Task: estimate the r²SCAN result for CoPd₂Cu (space group R3m).
Answer: V/N 13.3 Å³/atom

Q: What does r²SCAN give for AlHf₂O₃ (space group Cmmm)?
A: The V/N is 14.9 Å³/atom.

Q: What does r²SCAN give for LaCo₂In₉ (space group P6/mmm)?
A: The V/N is 22.7 Å³/atom.

Task: estimate the PBEsol result for CoCuSn (space group I4mm) (at 8 GPa).
Answer: V/N 13.3 Å³/atom

Task: estimate the r2SCAN+rVV10 result for Mg3VS4 (space group Pm-3m).
Answer: V/N 17.2 Å³/atom

Task: estimate the r²SCAN result for Y₃Sn₄ (space group Cmcm).
Answer: V/N 27.4 Å³/atom

Q: What does SevenNet-0+D3(BJ) (machine-learned potential) give for ordered Ba₀.₅Sr₀.₅ZrO₃ (space group Amm2) (+2% (100) biaxial strain)?
A: The V/N is 15.3 Å³/atom.

Task: estimate the BEEF-vdW result for ordered ZrPtSTe₂.₅Se₀.₅ (space group Cm).
Answer: V/N 26.6 Å³/atom

Q: What does r²SCAN give for hexagonal antiperovskite Ba₃BiN?
A: The V/N is 34.4 Å³/atom.

Task: estimate the HSE06 result for NbNiSi₃ (space group Cmmm).
Answer: V/N 14.1 Å³/atom

Task: estimate the r2SCAN+U result for HgPuRuO6 (space group C2/c).
Answer: V/N 14.0 Å³/atom

Q: What does PBEsol give for Al₆As₃Sb₂Bi (space group C2/m)?
A: The V/N is 20.9 Å³/atom.

Task: estimate the r2SCAN+rVV10 result for PdSeBr3 (space group C2/c).
Answer: V/N 31.3 Å³/atom

Task: estimate the AM05 result for BaSb2O6 (space group Pbam).
Answer: V/N 13.7 Å³/atom
In the lab, BaSb2O6 (P-31m) shows a volume of 15.59 Å³/atom (294 K, diffraction).

Task: estimate the LDA result for La₂InSbTe₆ (space group Cm).
Answer: V/N 34.9 Å³/atom

Q: What does PBEsol give for HgMg₂Se₂Te (space group P3m1)?
A: The V/N is 29.0 Å³/atom.